Calculations on a S atom occupying an O lattice site (SO) (site 3 of 4) in Ge$_3$PO$_4$F$_3$ (P1, #1) (6.25% S-doped) with HSE06 yield a theoretical widest gap near the Fermi level of 4.874 eV and a theoretical gap between filled and empty levels of 4.874 eV.
Calculations on a neutral vacancy on the S sublattice (VS) in BiSO (I4/mmm, #139) (30-atom host supercell) with DD-RSH-CAM yield a theoretical widest gap near the Fermi level of 1.379 eV and a theoretical gap between filled and empty levels of 1.379 eV.
Calculations on P substituting for As in Ga2Al2AsSb3 (C2) (1 in 4) with DD-RSH-CAM+SOC yield a theoretical widest gap near the Fermi level of 1.084 eV and a theoretical gap between filled and empty levels of 1.084 eV.
With HSE06, we obtain for neutral antisite Sc on the In sublattice (ScIn) in Sc$_2$InN$_3$ (Pmmm, #47) (48-atom host supercell) a theoretical widest gap near the Fermi level of 1.851 eV and a theoretical gap between filled and empty levels of 1.851 eV.
With r2SCAN50, we obtain for a neutral vacancy on the Mg sublattice (VMg) (next to 2 S and 2 Se) in Mg$_3$Pb$_3$S$_4$Se$_2$ (C2, #5) (36-atom host supercell) (remark: doubtful) a theoretical widest gap near the Fermi level of 1.942 eV.
With HSE06, we obtain for Se substituting for Cl (site 2 of 2) in KLaIn2Cl6 (R3) (1 in 18) a theoretical widest gap near the Fermi level of 2.196 eV, a theoretical gap between filled and empty levels of 0.980 eV, a net spin moment of the cell of 1 μB and a largest spin moment on one atom of 0.334 μB.
With HLE17, we obtain for orthorhombic AgAlO$_2$ a theoretical widest gap near the Fermi level of 2.212 eV and a theoretical gap between filled and empty levels of 2.212 eV. Experiment gives it a band gap of 2.83 eV.
With HLE16, we obtain for a Mg atom occupying a Li lattice site (MgLi) in LiBeSb (Cmc2$_1$, #36) (site fraction 1/8) a theoretical widest gap near the Fermi level of 0.511 eV and a theoretical gap between filled and empty levels of 0.000 eV.
With HSE06, we obtain for neutral antisite Rb on the Cs sublattice (RbCs) (site 2 of 2) in Cs$_2$RbInI$_4$ (P2/m, #10) (32-atom host supercell) a theoretical widest gap near the Fermi level of 3.663 eV and a theoretical gap between filled and empty levels of 3.663 eV.
With HSEsol, we obtain for Na$_5$LaW$_4$O$_{16}$ (I4$_1$/a, #88) a theoretical widest gap near the Fermi level of 6.432 eV and a theoretical gap between filled and empty levels of 6.432 eV.
Calculations on chalcopyrite-type AgFeS$_2$ with PBE0 yield a theoretical widest gap near the Fermi level of 2.590 eV, a theoretical gap between filled and empty levels of 2.590 eV and a largest spin moment on one atom of 3.732 μB. Experiment gives AgFeS2 (I-42d) a band gap of 0.88 eV (nanostructure, optical measurements on nanowire ensembles).
With HSE06, we obtain for a neutral native Cd interstitial (Cd$_{\mathrm{i}}$) in CdO (Pmmn, #59) (24-atom host supercell) a theoretical widest gap near the Fermi level of 0.449 eV and a theoretical gap between filled and empty levels of 0.000 eV. Experimentally, undoped CdO (Fm-3m) has an optical gap of 2.5 eV (direct).
Calculations on Mg2Sc3GaO8 (Cm) with LDA yield a theoretical widest gap near the Fermi level of 3.442 eV and a theoretical gap between filled and empty levels of 3.442 eV.
Calculations on a neutral native Sr interstitial (Sr$_{\mathrm{i}}$) in Sr$_3$PbTe$_4$ (P4/mmm, #123) (32-atom host supercell) with evGW0@r2SCAN yield a theoretical widest gap near the Fermi level of 1.333 eV and a theoretical gap between filled and empty levels of 1.333 eV.
With PBEsol0, we obtain for neutral antisite P on the Co sublattice (PCo) in LiCoPO$_4$ (C2/c, #15) (42-atom host supercell) (remark: doubtful) a theoretical widest gap near the Fermi level of 1.530 eV. Experimentally, undoped LiCoPO4 (Pnma) has an optical gap of 4.6 eV (powder, main absorption edge in diffuse reflectance).
Calculations on a Co atom occupying a Zn lattice site (CoZn) in ilmenite ZnSnO$_3$ (site fraction 1/8) with PBEsol (remark: doubtful) yield a theoretical widest gap near the Fermi level of 0.518 eV. Measurements on undoped ZnSnO3 (R-3) find an optical gap of 3.7 eV (at an unstated temperature, by optical absorption).
Calculations on a neutral vacancy on the S sublattice (VS) in CdHgS$_2$ (I$\bar{4}$2d, #122) (32-atom host supercell) with evGW0@PBEsol yield a theoretical widest gap near the Fermi level of 1.478 eV and a theoretical gap between filled and empty levels of 1.478 eV.
With TM, we obtain for a Bi atom occupying a Pb lattice site (BiPb) in PbB$_2$ZrO$_6$ (R$\bar{3}$, #148) (site fraction 1/7) a theoretical widest gap near the Fermi level of 3.186 eV and a theoretical gap between filled and empty levels of 0.000 eV.
Calculations on Al$_4$PAs$_3$ (R3m, #160) with HSE06@PBE yield a theoretical widest gap near the Fermi level of 2.055 eV and a theoretical gap between filled and empty levels of 2.055 eV.
With DD-r2SCANH+SOC, we obtain for Ba2Bi2S5 (C2/m) a theoretical widest gap near the Fermi level of 1.613 eV and a theoretical gap between filled and empty levels of 1.613 eV.
With HISS, we obtain for a neutral O interstitial in CsRb2IrO4 (I-4m2) (32-atom cell) a theoretical widest gap near the Fermi level of 2.516 eV, a theoretical gap between filled and empty levels of 2.516 eV, a net spin moment of the cell of 8 μB and a largest spin moment on one atom of 0.845 μB.
Calculations on a neutral native Sr interstitial (Sr$_{\mathrm{i}}$) in Sr$_2$CaMoN$_4$ (Pmn2$_1$, #31) (32-atom host supercell) with MS-PBEl yield a theoretical widest gap near the Fermi level of 1.858 eV and a theoretical gap between filled and empty levels of 0.699 eV.
With HSE06, we obtain for a neutral vacancy on the P sublattice (VP) (site 1 of 3) in In$_5$AlP$_4$Sb$_2$ (Pmm2, #25) (24-atom host supercell) a theoretical widest gap near the Fermi level of 0.223 eV and a theoretical gap between filled and empty levels of 0.000 eV.
Calculations on AgHg$_2$AlSe$_4$ (I$\bar{4}$2m, #121) with DD-RSH-CAM yield a theoretical widest gap near the Fermi level of 1.153 eV and a theoretical gap between filled and empty levels of 1.153 eV.